## defect chalcopyrite ZnAl$_{2}$Se$_{4}$, using the CdAl$_{2}$Se$_{4}$ cell parameters
PBEsol results
K$_{0}$: 30 GPa
measured: ZnAl2Se4 (defect chalcopyrite, I-4): bulk modulus 43.7 GPa (second-order Birch-Murnaghan fit, high-pressure X-ray diffraction)

## TaAl$_{3}$ [P4/mmm]
PBEsol results
K$_{0}$: 114 GPa

## Mg$_{3}$Pd$_{4}$Pt$_{2}$Cu$_{3}$ [Pmmm], non-spin-polarized
r2SCAN results
K$_{0}$: 147 GPa

## Cu3Au-type HfIr$_{3}$
r2SCAN results
K$_{0}$: 301 GPa
measured: bulk modulus 297.9 GPa (sound velocity)

## cubic ZnS
PBEsol results
K$_{0}$: 80 GPa
measured: bulk modulus 76.37 GPa (zincblende)

## KMgSb [P4/nmm]
PET-OMAD-S (machine-learned potential) results
K$_{0}$: 23 GPa

## Mg$_{3}$PbSe$_{4}$ [Pm-3m]
PBEsol results
K$_{0}$: 60 GPa

## EuRu$_{2}$Si$_{2}$ [I4/mmm]
r2SCAN results
K$_{0}$: 113 GPa